## orthorhombic HgClO$_4$H in Pbcm
r2SCAN+rVV10 results
remark: without LO-TO splitting
highest optical phonon frequency at Γ: 3353 cm⁻¹

## orthorhombic Ba$_3$Ti$_2$O$_7$ (barium titanium oxide) in Fmm2
r2SCAN meta-GGA results
remark: without LO-TO splitting
highest optical phonon frequency at Γ: 616 cm⁻¹

## orthorhombic Cs$_2$TlBr$_3$ (cesium thallium bromide) in Immm
r2SCAN meta-GGA results
remark: without LO-TO splitting
highest optical phonon frequency at Γ: 93 cm⁻¹

## orthorhombic Mg$_2$SiO$_4$ (magnesium orthosilicate) in Cmc2$_1$
DFT (PBEsol) results
remark: without LO-TO splitting
highest optical phonon frequency at Γ: 875 cm⁻¹
experimental value: Mg2SiO4 (Fd-3m): highest zone-centre phonon = 834 cm⁻¹ (Raman)

## hexagonal FeScO$_3$ (iron scandium oxide) in P6$_3$/mmc
r2SCAN+U results
remark: without LO-TO splitting
highest optical phonon frequency at Γ: 677 cm⁻¹

## α′-InAg$_3$ in Pm$\bar{3}$m
WC results
remark: without LO-TO splitting
highest optical phonon frequency at Γ: 166 cm⁻¹

## rhombohedral BaPbSe$_2$ (barium lead selenide) in R$\bar{3}$m
PET-OMat-S (machine-learned potential) results
remark: without LO-TO splitting
highest optical phonon frequency at Γ: 137 cm⁻¹

## orthorhombic Zn$_3$PbSeTe$_3$ in Amm2
PET-OMat-S (machine-learned potential) results
remark: without LO-TO splitting
highest optical phonon frequency at Γ: 202 cm⁻¹

## tetragonal CeCoGe$_3$ (cerium cobalt germanide) in I4mm, under uniaxial strain of +1% in the [100] direction, other dimensions fixed
r2SCAN meta-GGA results
remark: without LO-TO splitting
highest optical phonon frequency at Γ: 299 cm⁻¹

## trigonal ordered Rb$_{0.5}$Na$_{0.5}$AgTe in P$\bar{3}$m1
MACE-MPA-0 (machine-learned potential) results
remark: without LO-TO splitting
highest optical phonon frequency at Γ: 141 cm⁻¹

## monoclinic cupric fluoride in P2$_1$/c
PBEsol+U results
remark: without LO-TO splitting
highest optical phonon frequency at Γ: 546 cm⁻¹

## cubic OsSe$_2$ (osmium diselenide) in Pa$\bar{3}$
r2SCAN meta-GGA results
remark: without LO-TO splitting
highest optical phonon frequency at Γ: 271 cm⁻¹

## Pb3SnS4 in R-3m, -1.2% biaxial strain in the (0001) plane
DFT (PBEsol) results
remark: without LO-TO splitting
highest optical phonon frequency at Γ: 237 cm⁻¹

## HfSeTe in P3m1, +3% biaxial strain in the (0001) plane, other dimensions held
optB88-vdW results
remark: without LO-TO splitting
highest optical phonon frequency at Γ: 178 cm⁻¹

## rhombohedral ordered AlP$_{0.5}$Sb$_{0.5}$ in R3m, under an applied pressure of 2 GPa
DFT (PBEsol) results
remark: without LO-TO splitting
highest optical phonon frequency at Γ: 441 cm⁻¹

## Ca2MgAs2 in Cmc21
r2SCAN+rVV10 results
remark: without LO-TO splitting
highest optical phonon frequency at Γ: 313 cm⁻¹

## TiNbSi2 in Pmc21
PET-OMat-S (machine-learned potential) results
remark: without LO-TO splitting
highest optical phonon frequency at Γ: 446 cm⁻¹

## tetragonal ZrSnS$_4$ (zirconium tin sulfide) in P$\bar{4}$m2
PET-OMat-S (machine-learned potential) results
remark: without LO-TO splitting
highest optical phonon frequency at Γ: 317 cm⁻¹

## rhombohedral Li$_4$Y$_3$BiSe$_8$ (lithium yttrium bismuth selenide) in R$\bar{3}$m
r2SCAN meta-GGA results
remark: without LO-TO splitting
highest optical phonon frequency at Γ: 265 cm⁻¹

## hcp copper
r2SCAN meta-GGA results
remark: without LO-TO splitting
highest optical phonon frequency at Γ: 255 cm⁻¹

## triclinic C$_6$H$_{26}$As$_2$Mn$_3$N$_8$S$_6$ in P$\bar{1}$
r2SCAN+rVV10 results
remark: without LO-TO splitting
highest optical phonon frequency at Γ: 3457 cm⁻¹

## cubic WAl$_3$ intermetallic in Pm$\bar{3}$m
SevenNet-l3i5 (machine-learned potential) results
remark: without LO-TO splitting
highest optical phonon frequency at Γ: 346 cm⁻¹

## monoclinic BaSn$_3$S$_6$ (barium tin sulfide) in P2$_1$/m
r2SCAN+rVV10 results
remark: without LO-TO splitting
highest optical phonon frequency at Γ: 341 cm⁻¹

## cubic ScAu$_4$Al intermetallic in F$\bar{4}$3m
HSE06 hybrid DFT results
remark: without LO-TO splitting
highest optical phonon frequency at Γ: 245 cm⁻¹